We ran DFT-r2SCAN on Na2LiPaS4 (space group P2/m) and found that its mean electron mass is 8.80 m_e.
When a neutral H vacancy in HfH2Se2 (space group P-1) (35-atom cell) is calculated with BEEF-vdW, the calculated widest gap near the Fermi level is 0.765 eV and the calculated gap between filled and empty levels is 0.000 eV.
We ran r²SCAN+rVV10 on CuInZrTe₄ (space group Pc) and found that its density is 6.18 g/cm³, its energy above competing phases is 141 meV/atom and its cohesive energy is 3.76 eV/atom.
We ran DFT-r2SCAN on fluorite-type AuGa₂ and found that its volume is 19 Å³/atom. In the lab, it shows a volume of 18.57 Å³/atom (diffraction).
When SrY₂S₄ (space group Pnma) is calculated with r²SCAN+rVV10, the volume is 24 Å³/atom.
We ran r²SCAN+SOC on negative charge carriers (e⁻) in cubic ZnSe and found that its Seebeck coefficient at 600 K (doping 1e+18 per cm³) is -322 μV/K, its Seebeck coefficient at 600 K (doping 1e+19 per cm³) is -145 μV/K and its Seebeck coefficient at 600 K (doping 1e+20 per cm³) is -44 μV/K.
We ran DFT-r2SCAN on NiAlW₂O₈ (space group P1) and found that its Curie Weiss temperature is -135 K.
We ran DFT-r2SCAN on Pd₂Ni₄Zn₅Cd (space group I4/mmm) and found that its energy of formation is -0.3 eV/atom.
When Zn₄Se₂STe (space group Cm) is calculated with N12, the volume is 23 Å³/atom.
When the point defect Znᵢ in Cd₂ZnO₃ (space group Imm2) is calculated with DFT-HSE06 (remark: further charges may be stable), the transition level above valence band (+2/+1) is 1.22 eV, the transition level below conduction band (+2/+1) is 0.04 eV, the transition level above valence band (+1/0) is 1.25 eV and the transition level below conduction band (+1/0) is 0.01 eV.
When Ca₂NiRhSn₄ (space group Amm2) is calculated with DFT-r2SCAN, the states at the Fermi level is 0.38 per eV per atom.
We ran DFT-r2SCAN on Ba₂Ga₇Ge (space group P4̄m2) and found that its resistivity times mean free path along worst axis is 84.6 ×10⁻¹⁶ Ω m².
We ran DFT-r2SCAN on Rb₅Rh₂O₆ (space group C2/c) and found that its net moment is 0.0 μB/atom.
We ran DFT-r2SCAN on the LiLa₄AlO₈ (110) surface (space group Cmmm) and found that its surface energy is 1.0 J/m2.
We ran r²SCAN+rVV10 on spinel Y₂CdSe₄ (space group Fd3̄m) and found that its energy of formation is -1.8 eV/atom.
We ran MACE-MPA-0 (machine-learned potential) on Pb₃C₂Ge (space group Imm2) and found that its bulk modulus is 60 GPa.